With r2SCAN meta-GGA, we obtain for TaMoInC (space group P-6m2) a density of states N(E) averaged over approximately EF ± 0.2 eV of 0.475 states/eV per atom. Calculations on Ti2RuAl3 (space group P3m1) with vdW-DF-C09 yield a density of states N(E) averaged over approximately EF ± 0.2 eV of 0.953 states/eV per atom. Calculations on PtSnS2Te2 (space group P3m1) with DFT-LDA (remark: doubtful: it relaxed to a cell whose proportions differ from the given one's by over 8%) yield a density of states N(E) averaged over approximately EF ± 0.2 eV of 0.384 states/eV per atom. With optB88-vdW, we obtain for a (101)-oriented surface of Ti4WGe3 (space group I4/mcm) (film 11.3 angstroms in thickness) a density of states N(E) averaged over approximately EF ± 0.2 eV of 0.939 states/eV per atom. Calculations on Mg2Ti4CN (space group P-3m1) with HSE12s yield a density of states N(E) averaged over approximately EF ± 0.2 eV of 0.452 states/eV per atom. With HSE06 hybrid DFT, we obtain for HfTiMoAu (space group P4mm) (remark: doubtful) a density of states N(E) averaged over approximately EF ± 0.2 eV of 0.608 states/eV per atom. With optB88-vdW, we obtain for HfSi (hafnium monosilicide) (space group Cmcm) a density of states N(E) averaged over approximately EF ± 0.2 eV of 0.251 states/eV per atom. Calculations on ScAlSn (space group I4/mmm) with r2SCAN+rVV10 yield a density of states N(E) averaged over approximately EF ± 0.2 eV of 0.419 states/eV per atom. Calculations on PtIn2 (space group I4/mcm) (on the lattice of RhIn2) with LDA (VWN) (remark: doubtful) yield a density of states N(E) averaged over approximately EF ± 0.2 eV of 0.477 states/eV per atom. With rSCAN, we obtain for Hf3ZrAs4O2 (space group Amm2) a density of states N(E) averaged over approximately EF ± 0.2 eV of 0.125 states/eV per atom. Calculations on a 2D sheet of VMoNbS6 (space group Cm) (N = 2 layers) with r2SCAN-L yield a density of states N(E) averaged over approximately EF ± 0.2 eV of 0.402 states/eV per atom. Calculations on LaPd2Au4 (space group I4/mmm) (fixed SrPd2Au4 cell) with HSE06 hybrid DFT yield a density of states N(E) averaged over approximately EF ± 0.2 eV of 0.346 states/eV per atom. With HISS, we obtain for W2MoAl (space group P4_2/mmc) a density of states N(E) averaged over approximately EF ± 0.2 eV of 0.323 states/eV per atom. Calculations on Mn3Si (trimanganese silicide) (space group Pm-3n) (fixed Mo3Si cell) with HISS yield a density of states N(E) averaged over approximately EF ± 0.2 eV of 0.314 states/eV per atom, a spin polarisation of the electronic states near the Fermi level of -24.66 % and a maximum atom-resolved spin moment of 4.034 μB. In experiments on unstrained Mn3Si (Fm-3m), the ordered moment is 0.19 μB (single crystal, for Mn, single-crystal neutron diffraction). Calculations on Y2AuCuGe2 (space group P3m1) with vdW-DF3-opt2 yield a density of states N(E) averaged over approximately EF ± 0.2 eV of 0.219 states/eV per atom. With HSE06 hybrid DFT, we obtain for Ca2FeCo3Si2P2 (space group C2) (under biaxial strain of -2.4% in the (001) plane) a density of states N(E) averaged over approximately EF ± 0.2 eV of 0.235 states/eV per atom, an E(ε) − E(0) of 16.14 meV per atom and a direction-averaged in-plane stress σip (positive for tension) of -8.094 GPa. Calculations on ordered W0.5Mo0.5Rh (space group P4/mmm) with HSE06 hybrid DFT yield a density of states N(E) averaged over approximately EF ± 0.2 eV of 0.349 states/eV per atom and an avg. Fermi velocity vF of 9.775 10⁵ m/s. Calculations on PtBiTe (space group Pmn2_1) (+1.6% axial strain in the [001] direction) with MS2 yield a density of states N(E) averaged over approximately EF ± 0.2 eV of 0.533 states/eV per atom. With HSE06 hybrid DFT, we obtain for TiNb6In (space group Pm-3) a density of states N(E) averaged over approximately EF ± 0.2 eV of 0.954 states/eV per atom. With SCAN+rVV10, we obtain for W3Sn (space group Pm-3n) a density of states N(E) averaged over approximately EF ± 0.2 eV of 0.480 states/eV per atom. Calculations on Cu4Zn3 (space group Immm) (at 2.5 GPa) with HISS yield a density of states N(E) averaged over approximately EF ± 0.2 eV of 0.217 states/eV per atom. With HSE06 hybrid DFT, we obtain for a (010)-oriented surface of PtNi2Cu3 (space group Cm) (film 5.2 angstroms in thickness) a density of states N(E) averaged over approximately EF ± 0.2 eV of 0.257 states/eV per atom, a spin polarisation of the electronic states near the Fermi level of 2.53 % and a maximum atom-resolved spin moment of 1.020 μB. Calculations on BaAl2Si2 (space group P-3m1) with HISS+SOC yield a density of states N(E) averaged over approximately EF ± 0.2 eV of 0.041 states/eV per atom. With r2SCAN+D3(BJ), we obtain for Ti2PtSe6 (space group C2/m) (at a pressure of 4.5 GPa) a density of states N(E) averaged over approximately EF ± 0.2 eV of 0.125 states/eV per atom. Calculations on ordered W0.6Mo0.4 (space group Fmmm) (+1.5% axial strain in the [001] direction) with MS2 yield a density of states N(E) averaged over approximately EF ± 0.2 eV of 0.514 states/eV per atom and a tension-positive uniaxial stress of 5.349 GPa. With vdW-DF-C09, we obtain for a (10-10)-oriented film of Ag5Al (~9 Å thick ({11-20} of the parent hexagonal lattice), outermost Ag replaced by Au) a density of states N(E) averaged over approximately EF ± 0.2 eV of 0.343 states/eV per atom. Calculations on VIr2Zn (space group P4/mmm) (+2% biaxial strain in the (001) plane) with r2SCAN+rVV10 yield a density of states N(E) averaged over approximately EF ± 0.2 eV of 0.769 states/eV per atom and an avg. Fermi velocity vF of 4.522 10⁵ m/s. With r2SCAN+SOC, we obtain for SrAu2Si2 (space group I4/mmm) a density of states N(E) averaged over approximately EF ± 0.2 eV of 0.298 states/eV per atom. With r2SCAN meta-GGA, we obtain for Nb2RhCu3Al2 (space group P3m1) a density of states N(E) averaged over approximately EF ± 0.2 eV of 0.441 states/eV per atom. Calculations on TaRu5Si4 (space group P4/mmm) with rMS-RPBEl yield a density of states N(E) averaged over approximately EF ± 0.2 eV of 0.354 states/eV per atom. Calculations on NiCuIn4 (space group P4/mmm) (fixed NiAgIn4 cell) with HSE06 hybrid DFT yield a density of states N(E) averaged over approximately EF ± 0.2 eV of 0.330 states/eV per atom. Calculations on Hf3Te2 (space group I4/mmm) (+4.5% uniaxial strain along [100], other dimensions held) with rev-vdW-DF2 yield a density of states N(E) averaged over approximately EF ± 0.2 eV of 0.593 states/eV per atom, an E(ε) − E(0) of 21.29 meV per atom and a tension-positive uniaxial stress of 5.721 GPa.